tetragonal In2YEu (space group P4/mmm) | DFT-r2SCAN | lightness in the CIE L*a*b* color space: 82 | CIE a*: -4 | b* coordinate in CIELAB colour space: 0.00 | CIELAB chroma C*: 4
C7H8N4S (space group P21) | DFT (LDA) | hole effective mass mh* harmonically averaged over directions: 3.814 m0
tetragonal InAuNi2 (space group P4/mmm) | DFT-r2SCAN | g(EF): 0.24 per eV per atom
monoclinic C5H10Br2O2 (space group P21/c) | r2SCAN+rVV10 | conduction-band effective mass: 2.90 m0
cubic strontium boride (SrB6) (space group Pm-3m) | HSE06+D3 | calculated Eg: 0.35 eV; vs measured: band gap = 1.15 eV (cubic hexaboride, single crystal, ARPES)
orthorhombic rubidium polyphosphate (RbPO3) (space group Cmcm) | r2SCAN shifted to the HSE06 gap | long-wavelength refractive index: 1.48 | high-frequency relative permittivity: 2.20 | index of refraction at 589 nm: 1.49 | zero-frequency electronic birefringence Δn(0): 0.026 | Δn(589 nm): 0.027 | Abbe number: 79
CeFe2Al10 (space group Cmcm) | DFT-r2SCAN | ⟨q_Bader⟩(Ce): 1.21 e | ⟨q_Bader⟩(Fe): -3.07 e | ⟨q_Bader⟩(Al): 0.49 e
orthorhombic gallium orthotantalate (GaTaO4) (space group Pnc2), evaluated at temperature T = 600 K | DFT-r2SCAN | cubic force at classical thermal amplitudes (% of harmonic): 18 | 100 × τ_4ph⁻¹/τ_total⁻¹ for heat-carrying modes: 9 | percentage of lattice thermal conductivity from wave-like tunnelling: 22
orthorhombic In5AuRh6 (space group Cmmm) | DFT-r2SCAN | elastic shear modulus: 68.9 GPa | elastic modulus (E): 183 GPa | Poisson coefficient: 0.33 | density: 11.8 g/cc | bulk modulus B: 176 GPa | AU: 0.77
monoclinic PuPbCs2O6 (space group C2/m) | r2SCAN shifted to the HSE06 gap | calculated onset energy in excess of the band gap Eg: 0.04 eV | optical absorption edge at 10 μm⁻¹ (direct transitions only): 2.61 eV | direct optical absorption coefficient α at λ = 589 nm: 8.4 per μm | ideal solar conversion efficiency of a 0.5 micron thick PV cell without phonon-assisted absorption: 27.6 %
RbReO2F4 (space group P-421m) | r2SCAN+rVV10 | Bader volume averaged over Rb sites: 26.8 Å³ | Bader volume averaged over Re sites: 8.8 Å³ | Bader volume averaged over O sites: 18.7 Å³ | Bader volume averaged over F sites: 16.3 Å³
tetragonal ZrAg4Se4 (space group I-42m) | r2SCAN+rVV10 and r2SCAN (remark: signs depend on the cell's orientation) | piezoelectric stress constant (e14): -0.31 C/m2 | piezoelectric stress constant (e36): -0.05 C/m2
trigonal PdSrAsO6 (space group P312) | DFT-r2SCAN | logarithmic volume derivative of the magnetic moment: 0.09 | bulk modulus B: 105 GPa
Ruddlesden-Popper rubidium tetrachlorocadmate, cadmium self-interstitial (Cd_i), Δμ at the growth limit of lowest defect ΔHf | r2SCAN+rVV10 with HSE06 band edges (remark: further charges may be stable) | defect formation energy at the valence band maximum (q = +2): -4.94 eV | defect formation energy at the valence band maximum (q = +1): -1.27 eV | defect formation energy at the valence band maximum (q = 0): 1.50 eV
trigonal In4Bi2S9 (space group P-3c1), substitutional nitrogen on the sulfur site (N_S), Wyckoff position 12g (0.03, 0.38, 0.92) | r2SCAN with HSE06 band edges (remark: further charges may be stable) | number of unpaired electrons per defect of charge +3: 0.00 | number of unpaired electrons per defect of charge +2: 1 | number of unpaired electrons per defect of charge +1: 0.00 | number of unpaired electrons per defect of charge -1: 0.00
orthorhombic barium molybdate(VI) (BaMoO4) (space group Pnma) | DFT-r2SCAN | formation energy from the elements: -2.72 eV atom⁻¹; vs measured: BaMoO4 (tetragonal, I41/a): formation enthalpy = -1538 kJ/mol